Simulation summary

Ir2Te3S [P63mc] by r²SCAN+rVV10 → energy of formation -0.23 eV/atom
chalcopyrite BeGeN₂, temperature: 300 by r²SCAN → lattice thermal conductivity along c at 300 K by the Boltzmann equation in r2SCAN 88.18 W/(m K)
ordered ZnS₀.₅Te₀.₅ [R3m] by PBE0-1/3 → calculated band gap 2.47 eV; vs experiment: ZnS0.5Te0.5 (alloy): band gap = 2.36 eV
cesium chlorate (CsClO₃) [R3m] by r²SCAN shifted to the HSE06 gap → refractive index at long wavelengths 1.62, electronic permittivity 2.64, refractive index at 589 nm 1.64, birefringence at long wavelengths 0.143, birefringence at 589 nm 0.150, Abbe number 59; vs experiment: refractive index = 1.508 (powder, at 589 nm, along c, grain immersion in white light)
Br4 Cs3 Fr1 [Cmmm] by GGA-PBEsol → lowest optical phonon at the zone centre (negative if imaginary) 21.65 cm⁻¹, mean electronic relative permittivity 2.681, long-wavelength refractive index (mean over directions) 1.637
defect chalcopyrite ZnGa2Te4 [I-4] by r²SCAN+rVV10 → shear modulus 23.1 GPa, Young's modulus 57.5 GPa, Poisson ratio 0.24, density 5.64 g/cm³, hydrostatic bulk modulus 37.4 GPa, universal anisotropy index 0.72; vs experiment: density = 5.67 g/cm³ (defect chalcopyrite, structure assignment uncertain); ZnGa2Te4 (alloy, I-42m): bulk modulus = 39.8 GPa (295 K, diamond-anvil X-ray diffraction to 12.1 GPa)
MgAsS3 [C2/m] by r²SCAN+rVV10 → exfoliation energy 15.7 meV/Å², exfoliation energy 52 meV/atom, layer ionisation energy 6.96 eV, layer electron affinity 4.40 eV, layer thickness between outermost nuclei 3.33 Å
YAlTeO6 [P-31c], Mg on Al's site, in the growth that favours it most by r²SCAN with HSE06 band edges (remark: further charges may be stable) → formation energy with Fermi level at valence band top (charge 0) 1.95 eV, formation energy with Fermi level at valence band top (charge -1) 3.33 eV
(101̄0)-oriented Au5 Sr1 surface [P6/mmm], terminated by SrAu over Au by r²SCAN → work function 3.44 eV
PbLuMn2Te8 [P4mm] by r²SCAN+rVV10 → energy of formation -0.53 eV/atom
Au8 In3 Sr3 [C2/m] by r²SCAN → elastic constant (C11) 96.1 GPa, elastic constant (C12) 63.8 GPa, elastic constant (C13) 51.3 GPa, elastic constant (C22) 106 GPa, elastic constant (C23) 64.0 GPa, elastic constant (C33) 80.6 GPa
Ag1 Ge2 La1 Mn1 [I4̄m2] by r²SCAN → energy of formation -0.56 eV/atom
ordered Al₀.₅In₀.₅P₀.₂₅As₀.₂₅Sb₀.₅ [Fmm2], -2% uniaxial strain along [100] by PET-OMat-S (machine-learned potential) → lowest optical phonon at the zone centre (negative if imaginary) 54.80 cm⁻¹
N2 O14 S3 [Cc] by r²SCAN+rVV10 shifted to the HSE06 gap → onset of direct absorption at 1 per μm 4.14 eV, calculated onset above band gap 0.11 eV, onset of direct absorption at 10 per μm 5.26 eV, direct absorption at 589 nm 0.00 per μm, efficiency of an ideal solar cell 0.5 μm thick by direct absorption 0.0 %
CuAu(101) coating on BaSO₄(001) by r²SCAN+rVV10 → spacing 2.34 Å
(100)-oriented O1 Pb2 Zr6 surface [P4/mnc] by r²SCAN → surface energy 1.41 J/m2
CaSi(BO3)2 [R-3] by r²SCAN shifted to the HSE06 gap → refractive index at long wavelengths 1.70, electronic permittivity 2.88, refractive index at 589 nm 1.71, birefringence at long wavelengths 0.060, birefringence at 589 nm 0.062, Abbe number 79
Li5Ni7O12 [C2] by r²SCAN+U → calculated least direct gap 0.71 eV
Mn1 Pt4 Sc3 [P4/mmm] by r²SCAN → elastic constant (C11) 188 GPa, elastic constant (C12) 138 GPa, elastic constant (C13) 142 GPa, elastic constant (C33) 169 GPa, elastic constant (C44) 61.7 GPa, elastic constant (C66) 69.7 GPa
Cu1 In3 Rh1 Y3 Zn1 [P6̄2c] by MS-B86bl → density of states within about 0.4 eV of the Fermi level 0.566 states/eV per atom
As3 Ba2 Ni1 [Fmmm] by r²SCAN+rVV10 → states at the Fermi level 0.63 per eV per atom
antiperovskite Ca₃SnO, -1.5% biaxial strain in the (110) plane by WC → volume 21.4 Å³/atom; vs experiment: unstrained Ca3SnO (Pm-3m): volume = 22.59 Å³/atom (diffraction)
Ce(IO3)4 [P42/n] by r²SCAN and r²SCAN+rVV10 → highest polar longitudinal frequency 830 cm-1
Fe1 Mo4 Ta5 [P4/mmm] by r²SCAN → energy of formation -0.16 eV/atom
Au7InGa3Rh3O14 [R3] by HSE → calculated least direct gap 2.26 eV, calculated band gap with spin-orbit coupling 1.59 eV
MgCdSi2As4 [I-4], electrons by HSE06 with spin–orbit coupling → highest power factor over relaxation time (with a coefficient of at least 100 microvolt per K, 300 K) 3.2 ×10¹⁰ W/(m K² s), highest power factor over relaxation time (with a coefficient of at least 100 microvolt per K, 600 K) 39 ×10¹⁰ W/(m K² s)
O4 Pb2 Ti1 [Pnma] by r²SCAN → energy above hull 104 meV/atom, cohesive energy 5.17 eV/atom, density 7.02 g/cm³, formation energy with spin-orbit coupling -1.975 eV/atom
Ba2 K1 O5 U1 [Immm] by r²SCAN+U → net moment 0.00 μB/atom
La2 O5 Ra2 [Cmce] by HSE → calculated least direct gap 4.65 eV, calculated band gap with spin-orbit coupling 4.40 eV, density 8.27 g/cm³, energy above competing phases 69 meV/atom
C₇H₅As [Pc] by HSE06+D3 → mean distance from the As site to its 2 nearest neighbours 1.840 Å
Sr3Mn2TaO9 [P-3m1] by r²SCAN+U → volume 12.0 Å³/atom
Al3 Co3 Li3 Nb2 V1 [Imm2] by DFT-LDA (remark: doubtful: the gap is so narrow that the bands may be inverted) → hole mass (harmonic mean over directions) 0.339 m_e